Formula  Symmetry  System  Theory  Remark  Result  experiment
Nb4O5  Cmmm  -  DFT (PBE)  -  formation energy from the elements -2.2 eV per atom  -
BaO₃V  P6₃/mmc, hexagonal  -  r2SCAN+U  -  maximum local magnetic moment 0.53 μ_B; magnetic polarization J 0.00 T; energy change from FM to the most stable non-FM ordering -76 meV per magnetic atom  -
D022 Ga₃Nb  -  -  linear response in r2SCAN  -  λe-ph 0.10  -
AgO4I  I-42m  (110) surface, 14.7 Å film  DFT (PBE)  doubtful  computed smallest valence-to-conduction band gap at the same k-point 0.512 eV  -
MgReH9  R3  -  DFT (r2SCAN)  -  computed energy gap 5.4 eV  -
monoclinic niobium ditelluride  C2/m, monoclinic  -  r2SCAN+D4  -  E_exfol 23.5 meV/Å^2  -
barium magnesium fluoride  Cmc2₁, orthorhombic  -  hybrid DFT (HSE06)  -  computed energy gap 9.3 eV  optical gap = 9.5 eV (absorption onset from transmission and excitation spectra)
barium sulfide  Fm-3m, cubic  cell parameters taken from PbS  HSE06@PBE  -  computed energy gap 2.4 eV  unstrained BaS (phase not stated): band gap = 3.81 eV (2 K, indirect, X-Γ)